Computed values

r2SCAN predicts that L12 Pd$_{3}$Sn has an average atomic volume at 300 K of 16.24 Å³/atom, a density at 300 K of 11.20 g/cm³, a bulk modulus without zero-point or thermal effects of 167 GPa, a bulk modulus (0 K) of 164 GPa, a bulk modulus (300 K) of 156 GPa and an isobaric heat capacity at 300 K of 100.8 J/(mol K). As measured, it has a volume of 15.61 Å³/atom (diffraction).

r2SCAN gives B1 CaS an average atomic volume at 300 K of 23.43 Å³/atom, a density at 300 K of 2.56 g/cm³, a bulk modulus without zero-point or thermal effects of 61 GPa, a bulk modulus (0 K) of 60 GPa, a bulk modulus (300 K) of 58 GPa and an isobaric heat capacity at 300 K of 46.8 J/(mol K). When it is measured, the volume is 23.03 Å³/atom (diffraction), the density is 2.59 g/cm³ (oldhamite, cubic), the bulk modulus is 64 GPa and the heat capacity is 47.4 J/(mol K) (300 K).

r2SCAN gives MnFe2Sn3 (space group Cmmm) an average atomic volume at 300 K of 19.02 Å³/atom, a density at 300 K of 7.60 g/cm³, a bulk modulus without zero-point or thermal effects of 72 GPa, a bulk modulus (0 K) of 71 GPa, a bulk modulus (300 K) of 67 GPa and an isobaric heat capacity at 300 K of 148.2 J/(mol K).

r2SCAN+U gives hexagonal CuFeO$_{2}$ an average atomic volume at 300 K of 11.53 Å³/atom, a density at 300 K of 5.45 g/cm³, a bulk modulus without zero-point or thermal effects of 149 GPa, a bulk modulus (0 K) of 146 GPa, a bulk modulus (300 K) of 145 GPa and an isobaric heat capacity at 300 K of 79.6 J/(mol K). Experimentally, it has a volume of 11.42 Å³/atom (diffraction). Experimentally, CuFeO2 (R-3m) has a heat capacity of 19.13 cal/(mol K) (298 K). Experimentally, CuFeO2 (delafossite, R-3m) has a density of 5.503 g/cm³ (calculated from lattice constants, X-ray cell) and a bulk modulus of 156 GPa (powder, 3rd-order Birch-Murnaghan fit, high-pressure XRD).

r2SCAN+rVV10 gives ordered Cd$_{0.875}$Zn$_{0.125}$Te (space group F$\bar{4}$3m) an average atomic volume at 300 K of 33.91 Å³/atom, a density at 300 K of 5.73 g/cm³, a bulk modulus without zero-point or thermal effects of 44 GPa, a bulk modulus (0 K) of 43 GPa, a bulk modulus (300 K) of 43 GPa and an isobaric heat capacity at 300 K of 48.8 J/(mol K).

r2SCAN+rVV10 gives ordered CdTe$_{0.875}$Se$_{0.125}$ (space group F$\bar{4}$3m) an average atomic volume at 300 K of 33.95 Å³/atom, a density at 300 K of 5.72 g/cm³, a bulk modulus without zero-point or thermal effects of 44 GPa, a bulk modulus (0 K) of 43 GPa, a bulk modulus (300 K) of 43 GPa and an isobaric heat capacity at 300 K of 48.8 J/(mol K).

r2SCAN predicts that inverse spinel Zn$_{2}$SnO$_{4}$ (space group P4$_{1}$22) has an average atomic volume at 300 K of 11.70 Å³/atom, a density at 300 K of 6.36 g/cm³, a bulk modulus without zero-point or thermal effects of 165 GPa, a bulk modulus (0 K) of 160 GPa, a bulk modulus (300 K) of 158 GPa and an isobaric heat capacity at 300 K of 139.3 J/(mol K). As measured, Zn2SnO4 (inverse cubic spinel, Fd-3m) has a bulk modulus of 150 GPa (300 K, high-pressure synchrotron powder XRD). As measured, Zn2SnO4 (spinel, Fd-3m) has a density of 6.393 g/cm³ (X-ray density).

r2SCAN predicts that zirconium aluminum carbide (Zr$_{3}$Al$_{4}$C$_{6}$) (space group R$\bar{3}$m) has an average atomic volume at 300 K of 12.31 Å³/atom, a density at 300 K of 4.71 g/cm³, a bulk modulus without zero-point or thermal effects of 199 GPa, a bulk modulus (0 K) of 194 GPa, a bulk modulus (300 K) of 192 GPa and an isobaric heat capacity at 300 K of 234 J/(mol K). As measured, Zr3Al4C6 (R3m) has a volume of 11.97 Å³/atom (diffraction).

r2SCAN+rVV10 predicts that ordered Cd$_{0.75}$Zn$_{0.25}$Te (space group P$\bar{4}$3m) has an average atomic volume at 300 K of 33.07 Å³/atom, a density at 300 K of 5.73 g/cm³, a bulk modulus without zero-point or thermal effects of 45 GPa, a bulk modulus (0 K) of 44 GPa, a bulk modulus (300 K) of 44 GPa and an isobaric heat capacity at 300 K of 48.8 J/(mol K).

r2SCAN gives α-WSi$_{2}$ an average atomic volume at 300 K of 13.52 Å³/atom, a density at 300 K of 9.83 g/cm³, a bulk modulus without zero-point or thermal effects of 232 GPa, a bulk modulus (0 K) of 229 GPa, a bulk modulus (300 K) of 226 GPa and an isobaric heat capacity at 300 K of 64.5 J/(mol K). As measured, it has a volume of 13.48 Å³/atom (diffraction), a density of 9.8 g/cm³, a bulk modulus of 222 GPa and a heat capacity of 64.27 J/(mol K) (298.15 K).

r2SCAN predicts that zirconium oxide (ZrO$_{2}$) (space group Pca2$_{1}$) has an average atomic volume at 300 K of 11.51 Å³/atom, a density at 300 K of 5.92 g/cm³, a bulk modulus without zero-point or thermal effects of 206 GPa, a bulk modulus (0 K) of 199 GPa, a bulk modulus (300 K) of 194 GPa and an isobaric heat capacity at 300 K of 57.3 J/(mol K). When it is measured, the volume is 11.28 Å³/atom (diffraction). When ZrO2 (phase not stated) is measured, the density is 5850 kg/m³, the bulk modulus is 212 GPa and the heat capacity is 56.21 J/(mol K) (298 K).

r2SCAN predicts that yttrium aluminum oxide (YAlO$_{3}$) (space group Pnma) has an average atomic volume at 300 K of 10.29 Å³/atom, a density at 300 K of 5.29 g/cm³, a bulk modulus without zero-point or thermal effects of 209 GPa, a bulk modulus (0 K) of 203 GPa, a bulk modulus (300 K) of 201 GPa and an isobaric heat capacity at 300 K of 91.5 J/(mol K). Experiment gives it a density of 5.35 g/cm³ (orthorhombic, single crystal, undoped), a bulk modulus of 192 GPa (GdFeO3-type perovskite, isothermal, from high-pressure compression) and a heat capacity of 91.3 J/(mol K) (298 K, quoted from Aggarwal et al.). Experiment gives YAlO3 (P63/mmc) a volume of 12.34 Å³/atom (diffraction).